Simulation summary

Na3AmTa4O12 (space group Amm2, No. 38) by r²SCAN → theoretical fundamental gap including spin–orbit effects 0.00 eV
Li5URh6 (space group Cmmm, No. 65) by r²SCAN → theoretical fundamental gap including spin–orbit effects 0.00 eV
Pt2CuIn (space group P4/mmm, No. 123) by r²SCAN → theoretical fundamental gap including spin–orbit effects 0.00 eV
GaxB1−xN (x = 0.933) (space group P6_3mc, No. 186), randomly mixed alloy by HSE06 → theoretical fundamental gap including spin–orbit effects 3.39 eV, theoretical bandgap bowing coefficient b 4.36 eV
SrPdPuS3 (space group P2_1/m, No. 11) by r²SCAN → theoretical fundamental gap including spin–orbit effects 0.00 eV
Sr3Au2Ge2 (space group C2/m) by r²SCAN → theoretical fundamental gap including spin–orbit effects 0.00 eV
Ba7Ca(O2)8 (space group I4/mmm) by HSE06 → theoretical fundamental gap including spin–orbit effects 3.83 eV
Au3In2Bi (space group Cmcm, No. 63) by HSE06 → theoretical fundamental gap including spin–orbit effects 0.00 eV
TaRuRhPd (space group Pmmm, No. 47) by r²SCAN → theoretical fundamental gap including spin–orbit effects 0.00 eV
TaFe4 (space group I4/m, No. 87) by r²SCAN → theoretical fundamental gap including spin–orbit effects 0.00 eV
Zr2Re (space group P4_2/mnm, No. 136) by r²SCAN → theoretical fundamental gap including spin–orbit effects 0.00 eV
EuPb (space group P4/mmm, No. 123) by r²SCAN → theoretical fundamental gap including spin–orbit effects 0.00 eV
TaCoRhPd (space group Pmmm, No. 47) by r²SCAN → theoretical fundamental gap including spin–orbit effects 0.00 eV
MgPt2Zn6 (space group C2/m) by r²SCAN → theoretical fundamental gap including spin–orbit effects 0.00 eV
LaSc2Ag2Sn2 (space group R-3m, No. 166) by r²SCAN → theoretical fundamental gap including spin–orbit effects 0.00 eV
(InxSc1−x)2O3 (x = 0.625) (space group Ia-3, No. 206), randomly mixed alloy by HSE06 → theoretical fundamental gap including spin–orbit effects 3.85 eV
AgxCu1−xInSe2 (x = 0.5) (space group I-42d, No. 122), randomly mixed alloy by HSE06 → theoretical fundamental gap including spin–orbit effects 0.79 eV, theoretical bandgap bowing coefficient b 0.09 eV [measured: Ag0.5Cu0.5InSe2 (alloy, I-42d): band gap = 1.14 eV (film, optical absorption)]
CdxMg1−xCN2 (x = 0.5) (space group R-3m, No. 166), randomly mixed alloy by HSE06 → theoretical fundamental gap including spin–orbit effects 4.03 eV
Y2IrPt3Si4 (space group P-4m2, No. 115) by r²SCAN → theoretical fundamental gap including spin–orbit effects 0.00 eV
palladium monotelluride (space group R3m, No. 160) by HSE06 → theoretical fundamental gap including spin–orbit effects 0.00 eV [measured: PdTe (NiAs type, P63/mmc): band gap = 0 eV (a metal, no gap)]
SrAg6Sn6 (space group Immm, No. 71) by r²SCAN → theoretical fundamental gap including spin–orbit effects 0.00 eV
Zr2NiIr2CuAl2 (space group P-4m2, No. 115) by r²SCAN → theoretical fundamental gap including spin–orbit effects 0.00 eV
TaW2MnB4 (space group Pmm2, No. 25) by r²SCAN → theoretical fundamental gap including spin–orbit effects 0.00 eV
CaMg5Cl12 (space group C2/m, No. 12) by HSE06 → theoretical fundamental gap including spin–orbit effects 6.83 eV
Au5Zn4Bi (space group P4/mmm) by HSE06 → theoretical fundamental gap including spin–orbit effects 0.00 eV
Y5Te8 (space group C2/m, No. 12) by r2SCAN+rVV10 → theoretical fundamental gap including spin–orbit effects 0.00 eV
Ba2SrAg3Bi4 (space group P-4m2, No. 115) by r2SCAN+rVV10 → theoretical fundamental gap including spin–orbit effects 0.00 eV
La0.5Lu1.5O3 (space group Ia-3), random alloy by HSE06 → theoretical fundamental gap including spin–orbit effects 4.92 eV
Hf2MnRh (space group Fm-3m, No. 225) by r²SCAN → theoretical fundamental gap including spin–orbit effects 0.00 eV
Mo0.103W0.897S2 (space group R3m), random alloy by HSE06 → theoretical fundamental gap including spin–orbit effects 1.47 eV, smallest vertical energy gap at the Brillouin-zone points calculated 2.28 eV, theoretical bandgap bowing coefficient b 0.03 eV, bowing parameter with spin-orbit coupling -0.06 eV
Ce3ThPu2P6 (space group C2/m, No. 12) by r²SCAN → theoretical fundamental gap including spin–orbit effects 0.00 eV
Hf3Nb2Ga3 (space group P6_3/mcm, No. 193) by r²SCAN → theoretical fundamental gap including spin–orbit effects 0.00 eV